scandium vanadate (ScVO4) in Cmcm, no. 63
functional: r²SCAN
m_h* along a: 0.97 m_e
b-axis hole mass m_h,b: 4.6 m_e
effective mass of holes in the c direction: 32 m_e

Sr2Ni3PdAs4 in P-4m2, no. 115
functional: r²SCAN
bare plasma frequency ω_pl: 3.69 eV
rms Fermi velocity ⟨v_F²⟩^(1/2): 3.92 ×10⁵ m/s
electrical resistivity times electron MFP: 16.6 ×10⁻¹⁶ Ω m²
smallest principal plasma frequency: 2.78 eV
largest principal plasma frequency: 4.07 eV
resistivity–mean free path product along the best axis: 13.7 ×10⁻¹⁶ Ω m²

V2RuPt in C2/m, no. 12
functional: r²SCAN+SOC
orbital moment μ_L of V for b-axis magnetisation: 0.002 μB
orbital moment μ_L of Ru for b-axis magnetisation: 0.004 μB
orbital moment μ_L of Pt for b-axis magnetisation: 0.003 μB

BiCdO3 in R3
functional: HSE
calculated direct gap E_g^dir: 2.37 eV
calculated band gap with SOC: 1.76 eV
calculated SOC-corrected minimum direct gap: 2.33 eV

P4/nmm ZrSiS(001) on I4/mmm Sr3Ti2O7(001)
functional: r²SCAN+rVV10
remark: this method failed a lab check: work of separation
work of separation W_sep: 0.41 J/m2

MgBeSe2 in I-42d, no. 122, vacant Se site (VSe)
functional: r²SCAN with HSE06 band edges
remark: further charges may be stable
zero-phonon line for electron capture in charge state +2: 1.88 eV
relaxation energy for electron capture in charge state +2: 1.04 eV
average phonon energy for electron capture in charge state +2: 19 meV
lower bound on the Huang–Rhys factor S for electron capture in charge state +2: 56.1
configuration-coordinate crossing-point barrier for electron capture by the +2 charge state: 0.17 eV
vertical emission energy for radiative electron capture by the +2 state: 0.84 eV

CrCo2Ir in P4/mmm, no. 123
functional: r²SCAN
on-site magnetic moment m_Cr: -2.84 μB
on-site magnetic moment m_Co: 1.75 μB
on-site magnetic moment m_Ir: 0.51 μB

cesium tetrafluoroaluminate (CsAlF4) in P-62m, no. 189
functional: r²SCAN shifted to the HSE06 gap
energy at which direct absorption first reaches 1 per micrometre: 9.56 eV
calculated absorption threshold measured from the band-gap energy: 0.23 eV
energy at which direct absorption first reaches 10 per micrometre: 10.92 eV
direct contribution to the absorption coefficient at 589 nm: 0.00 per μm
ideal solar cell efficiency η (thickness L = 0.5 μm, direct absorption): 0.0 %

LiSrP in P-6m2, no. 187
functional: r²SCAN
CBM effective mass: 0.94 m_e

CaO(100)/triclinic HfZrO4(110) [baddeleyite (110)] junction, lattice match 4
functional: r²SCAN+rVV10
work of separation W_sep: 1.21 J/m2
d_min (film–substrate): 2.09 Å
potential step due to the interface dipole: -1.50 eV

Fm-3m LaMg3(110) on Fd-3m La2Zr2O7(110)
functional: r²SCAN+rVV10
d_min (film–substrate): 2.04 Å
potential step due to the interface dipole: 1.39 eV

cubic zinc telluride, holes in the valence band
functional: HSE06+SOC
Seebeck coefficient at room temperature and a carrier concentration of 1e+18 cm⁻³: 450 μV/K
Seebeck coefficient at room temperature and a carrier concentration of 1e+19 cm⁻³: 257 μV/K
Seebeck coefficient at room temperature and a carrier concentration of 1e+20 cm⁻³: 96 μV/K
Seebeck coefficient at room temperature and a carrier concentration of 1e+21 cm⁻³: 28 μV/K

zinc metasilicate (ZnSiO3) in R3c, no. 161
functional: MACE-MPA-0 (machine-learned potential)
incompressibility: 224 GPa
expt.: ZnSiO3 (clinopyroxene P21/c): bulk modulus = 68 GPa (high-pressure phase)

Ca2Ga2O5 in Ima2, no. 46, Ga 2p3/2 XPS peak
functional: HSE
electron binding energy with the valence band edge E_v taken as zero: 1112.37 eV

Ba2YInTe5 in Cmc21, no. 36
functional: r²SCAN+rVV10
calculated SOC-corrected minimum direct gap: 0.82 eV
expt.: band gap = 1.36 eV (powder, diffuse reflectance)

monoclinic potassium hexafluoroyttrate
functional: r²SCAN0
net spin moment: 0.00 μB per atom

Cs3SrAg2(SCN)7 in I-42m, no. 121
functional: r²SCAN
mean atomic volume: 23.1 Å3/atom

HfRuIrZn in F-43m, no. 216
functional: r²SCAN
electron occupation of the 3d subshell per zinc atom: 9.9
barycentre of the filled part of the Zn 3d band referenced to the Fermi energy: -6.73 eV

V2Fe4Al3 in P-3m1
functional: r²SCAN
logarithmic volume derivative of the magnetic moment: 2.54
inverse volume compressibility: 144 GPa

TiRhAs in P-62m
functional: WC
near-Fermi-level density of states (DOS, window half-width ≈ 0.2 eV): 0.629 states/eV per atom

La2HfO5 in Pnma, no. 62
functional: r²SCAN
C11: 171 GPa
C12: 82.7 GPa
C13: 89.4 GPa
C22: 223 GPa
C23: 97.9 GPa
C33: 180 GPa

V2Pd6Zn in Fmmm, no. 69
functional: r²SCAN
worst-axis resistivity scaling figure of merit ρ_0 × λ: 20.1 ×10⁻¹⁶ Ω m²

LaPd5Sb in R-3, no. 148
functional: r²SCAN
ρ: 10.10 g/cc
E_hull (compound itself excluded from the hull): 15 meV/atom
atomization energy per atom: 4.54 eV atom⁻¹
electronic density of states at the Fermi level N(E_F): 0.31 per eV per atom

Ba0.25Sr0.75MoO4 in I41/a, random alloy
functional: r²SCAN
formation enthalpy: -2.76 eV atom⁻¹